Calculated properties

EuLi4N2 (I4_1/amd, tetragonal) by r2SCAN => spin polarization of the current 1 %
C16H12CuN4O4 (C2/c, monoclinic) by HSE06 => size of the largest magnetic moment inside any copper atomic sphere 0.75 μB
Na3AlH6 (P21/c), at 300 K by r2SCAN => median mean free path of heat-carrying phonons 21 nm, median heat-carrier speed 3.3 km/s, median lifetime of heat-carrying phonons 4.6 ps
Gd2PmN3 (P-3m1, trigonal) by HSE06 (remark: 4f levels left out) => calculated Eg^dir 0.56 eV
SmRbSe2 (R-3m, rhombohedral), negative charge carriers (e⁻) by r2SCAN + SOC => (S²σ/τ)_max at room temperature 12 ×10¹⁰ W/(m K² s), (S²σ/τ)_max at T = 600 K 34 ×10¹⁰ W/(m K² s), (S²σ/τ)_max at T = 900 K 60 ×10¹⁰ W/(m K² s)
TiAg4S4 (I-42m, tetragonal) by r2SCAN (remark: signs depend on the cell's orientation) => second-order NLO tensor element d14 50.4 pm/V
Bi2OS2 (Cmc2_1, orthorhombic) by r2SCAN => calculated Eg^dir (with SOC) 1.28 eV; vs experiment: Bi2OS2 (P4/nmm): optical gap 0.99 eV (from a Tauc plot that assumes a direct transition, at an unstated temperature, by diffuse reflectance, on a powder)
SnGaZnSb3 (Imm2, orthorhombic) by r2SCAN+rVV10 => optical reflectivity R at 450 nm 45 %, optical reflectivity R at 550 nm 41 %, optical reflectivity R at 633 nm 42 %, optical reflectivity R at 650 nm 42 %
NaTl3Cu4Te2O12 (C2/m), Zn substituting for Tl (site 2 of 2), 1 in 6 by r2SCAN (remark: not the ground state) => a-axis length 12.91 angstrom, lattice parameter b 9.346 angstrom, c 5.306 angstrom, average distance from the dopant site to its 6 nearest neighbors 2.287 angstrom, ΔV/V (per-atom volumes) 0.005 %
TiPt12Sn3 (P4/mmm) by r2SCAN => electric field gradient Vzz at Ti 0.10 ×10²¹ V/m², asymmetry parameter of the electric field gradient at Ti 0.00, magnitude of the Ti quadrupole coupling constant 0.597 MHz, highest NQR transition frequency for Ti 0.128 MHz
AlBaSiH (P3m1, trigonal), negative charge carriers (e⁻) by HSE06 + SOC => Seebeck coefficient (1e+18 cm⁻³ doping, 300 K) -546 μV/K, Seebeck coefficient (1e+19 cm⁻³ doping, 300 K) -348 μV/K, Seebeck coefficient (1e+20 cm⁻³ doping, 300 K) -157 μV/K, Seebeck coefficient (1e+21 cm⁻³ doping, 300 K) -34 μV/K
ZnCu5O8 (F-43m, cubic), neutral zinc antisite on the copper site (Zn_Cu) (4-fold site), 28-atom supercell by HSE12 => net spin magnetisation per cell 17 μB, largest local magnetic moment (spin contribution) 1.141 μB
Au2RhMg3 (P4/mmm, tetragonal) by r2SCAN => formation energy -0.58 eV/atom
ZnY3N (Cmcm, orthorhombic) by r2SCAN => number of electrons in occupied 4d states per Y atom 2.0, occupied Y 4d band center relative to the Fermi level -1.80 eV, number of electrons in occupied 3d states per Zn atom 9.9, occupied Zn 3d band center relative to the Fermi level -7.04 eV, number of electrons in occupied 2p states per N atom 4.2, occupied N 2p band center relative to the Fermi level -3.51 eV
Sr2Fe2O5 (Pbcm) by r2SCAN+rVV10 => magnetization M 1.05 μ_B/atom
monoclinic ZrO2, silicon-fluorine pair (Si_Zr–F_i) by HSE06 (remark: Si_Zr–F_i(+1) can rearrange into a lower defect; the host may rearrange around Si_Zr–F_i(0); Si_Zr–F_i can rearrange into a lower defect; the host may rearrange around Si_Zr–F_i(+1)) => (+1/0) donor level above the valence band 0.47 eV, (+1/0) donor level below the conduction band 4.74 eV
TlLaS2 (R-3m) by r2SCAN+rVV10 => energy above the ground-state hull 8 meV atom⁻¹, cohesive energy (E_coh) 4.92 eV/atom, calculated density 5.86 g/cm³, ΔHf (incl. SOC) -1.698 eV/atom
Sc2Cu2Sb (P4/mbm) by r2SCAN => magnitude of the Cu quadrupole coupling constant 16.4 MHz, highest NQR transition frequency for Cu 8.25 MHz, electric field gradient Vzz at Sb -13.1 ×10²¹ V/m², asymmetry parameter of the electric field gradient at Sb 0.00, magnitude of the Sb quadrupole coupling constant 172 MHz, highest NQR transition frequency for Sb 51.5 MHz
ZnTi2C MAX phase, (10-10) surface plane, Zn (out of Ti2Zn) termination above 2 Ti (out of Ti2Zn) and 2 C by r2SCAN => surface energy γ 1.67 J m-2
MgLa2BaO5 (Immm, orthorhombic), p-type conduction by HSE06 + SOC => (S²σ/τ)_max at room temperature 18 ×10¹⁰ W/(m K² s), (S²σ/τ)_max at T = 600 K 28 ×10¹⁰ W/(m K² s), (S²σ/τ)_max at T = 900 K 30 ×10¹⁰ W/(m K² s)
AlSi3N5 (P2_1, monoclinic) by r2SCAN => magnetization M 0.00 μ_B/atom
Te2SO7 (Pmn2_1, orthorhombic) by r2SCAN+rVV10 => average electron effective mass 0.82 mₑ
K2Zn(CN)4 (Fd-3m) by rev-vdW-DF2 => elastic stiffness constant C33 26.1 GPa, elastic stiffness constant C44 3.0 GPa, elastic stiffness constant C66 3.0 GPa
Al3ZnPd4La2 (P-4m2, tetragonal) by r2SCAN => first-neighbor distance r(Pd–Al) 2.51 angstrom, first-neighbor distance r(Pd–Zn) 2.57 angstrom, first-neighbor distance r(La–Zn) 3.34 angstrom
IrRb2F6 (P-3m1, trigonal) by r2SCAN => Bader partial charge averaged over Rb sites 0.93 e, Bader partial charge averaged over Ir sites 2.14 e, Bader partial charge averaged over F sites -0.67 e
SrN6 (Fddd, orthorhombic) by HSE06 => calculated E_gap 4.96 eV
Ga3La5 (P4/ncc, tetragonal) by r2SCAN => number of electrons in occupied 4p states per Ga atom 2.2, occupied Ga 4p band center relative to the Fermi level -1.24 eV
CdSrCs2Cl6 (Fm-3m, cubic) by PBEsol => lowest zone-center optical phonon frequency (negative if imaginary) -35.10 cm^-1, direction-averaged optical dielectric constant 2.970, zero-frequency electronic refractive index (directional average) 1.723, extraordinary minus ordinary refractive index 0.000
InTl2Rb3Cl6 (C2/m, monoclinic) by r2SCAN+rVV10 => formation energy -1.68 eV/atom
Ni4Fe3Co (P4/mmm, tetragonal), [100]–[001] shear strain: +4.5% by r2SCAN => average DOS within approximately ±0.2 eV of the Fermi level 0.599 states/eV per atom, spin polarization P close to the Fermi level -59.57 %, largest local magnetic moment (spin contribution) 3.025 μB
HoRbCs2F6 (P2_1/c, monoclinic) by r2SCAN (remark: 4f levels left out) => energy above the ground-state hull 0.0 meV atom⁻¹, calculated density 4.73 g/cm³
LiRb2AsO4 (Cmc2_1, orthorhombic), negative charge carriers (e⁻) by HSE06 + SOC => (S²σ/τ)_max at room temperature 2.8 ×10¹⁰ W/(m K² s), (S²σ/τ)_max at T = 600 K 7.7 ×10¹⁰ W/(m K² s), (S²σ/τ)_max at T = 900 K 14 ×10¹⁰ W/(m K² s)